According to DFT-r2SCAN, hexagonal Ac3MgAlS7 (P63, no. 173) has a formation energy from the elements of -2.2 eV/atom.

According to DFT-PBEsol, Heusler LiIrGa2 (at 9 GPa) has an incompressibility of 183 GPa.

According to r2SCAN+rVV10, cubic Ba3SnN (Pm-3m, no. 221) has a calculated density of 5.44 g cm⁻³, a decomposition energy (negative if stable) of 66 meV per atom, a crystal binding energy relative to isolated atoms of 3.71 eV/atom and a density of states at the Fermi level of 1.19 per eV per atom.

According to r2SCAN+rVV10, orthorhombic Sr(OH)2·H2O (Pmc21, no. 26) has a calculated density of 3.19 g cm⁻³, a decomposition energy (negative if stable) of 67 meV per atom and a crystal binding energy relative to isolated atoms of 4.09 eV/atom.

At the DFT-PBEsol level, cubic ordered LiI0.75Br0.25 (Pm-3m, no. 221) shows a formation energy from the elements of -1.4 eV/atom.

At the DFT (LDA) level, zinc-blende carborundum shows an average volume per atom of 10 Å3/atom. When it is measured, the volume is 10.35 Å³/atom (diffraction).

According to r2SCAN+rVV10, Mn3As2 (Pn-3m) has a theoretical E_gap of 0.8 eV.

At the r2SCAN+rVV10 level, tetragonal RbNaS (P4/nmm, no. 129) shows a net magnetization of 0.0 μB per atom.